First-principles data

orthorhombic Ba5Mg (Cmmm) by DFT (r2SCAN) => magnetic moment 0.00 μB per atom
tetragonal AgCuHgSnTe4 (I-4) by r2SCANh => magnetic moment 0.00 μB per atom
orthorhombic YMnAl (Imma) by DFT (r2SCAN) => mean atomic volume 20.1 Å³ per atom
KPtO6I (P312) by DFT-PBEsol (remark: doubtful) => calculated minimum vertical band gap 2.102 eV
Mo2GaC MAX phase by DFT (r2SCAN) => ω_log (r2SCAN) 20.4 meV, intrinsic London penetration depth calculated with r²SCAN 51 nm, coherence length ξ of the defect-free superconductor calculated with the r2SCAN functional 36 nm, spread of SC gap Δ(k) over the FS, r2SCAN 53 %, λ⟨ω²⟩ (r2SCAN) 826 meV²
hexagonal cobalt(0001)/rhenium(0001) by r2SCAN+rVV10 => ideal work of separation (W_sep) 4.76 J/m^2, shortest interatomic distance across the interface 2.45 angstrom, work function difference (Co minus Re) 0.181 eV
tetragonal V4Mo3Ru (P4/mmm) by DFT (r2SCAN) => ħω_p 5.85 eV, rms band velocity at the Fermi level 6.15 ×10⁵ m/s, interconnect figure of merit ρλ 9.82 ×10⁻¹⁶ Ω m², ħω_p,min 5.69 eV, largest intraband plasma frequency 6.16 eV, ρλ along the most favorable axis 9.19 ×10⁻¹⁶ Ω m²
CuGaO2 (Pna21) by r2SCAN shifted to the HSE06 gap => calculated blueshift of the absorption onset from the bandgap 0.26 eV, direct optical absorption onset E_onset at 10 μm⁻¹ 2.32 eV, direct absorption coefficient at 589 nm 5.1 per μm, ideal solar cell efficiency for a 0.5 μm thick absorber with direct absorption only 22.2 %
rhombohedral CaZrN2 (R-3m), (10-14) surface by the study of adsorption in HSE06 (starting from r2SCAN's structures) (remark: at this coverage) => hydrogen adsorption energy calculated with the HSE06 hybrid functional 0.02 eV
TbNi4Si (Cmmm) by DFT (r2SCAN) => shear modulus G 77.8 GPa, Young's modulus 202 GPa, Poisson ratio 0.30, D_calc 8.78 g/cm3, bulk modulus 169 GPa, universal elastic anisotropy index 0.17
orthorhombic Mn6Co5Ge (Cmmm), (100) surface by DFT (r2SCAN) => surface formation energy 2.17 J/m^2
cubic NdIr2 (Fd-3m) by optB88-vdW => mean atomic volume 19.0 Å³ per atom [measured: volume = 18.33 Å³/atom (diffraction)]